Calculated properties

CuFeS2 (space group I-42d) by PBE+D3 (remark: D3 may have made this false) => spin moment at the Fe site 2.79 μ_B [experiment: ordered moment = 3.23 μB (chalcopyrite, tetragonal, for Fe, 300 K, powder neutron diffraction)]
C15H9Br2NO3 (space group P-1) by r²SCAN+rVV10 => formation energy from the elements -0.03 eV/atom